First-principles data

Ti₂TaIr (space group P4₂/mmc) was studied in DFT-r2SCAN, where its enthalpy of formation equals -0.61 eV atom⁻¹.

Experimentally, InSb (F-43m) has a volume of 34.12 Å³/atom (diffraction). InSb (space group Cmcm) was studied in MS-PBEl, where its volume equals 27.9 Å3/atom.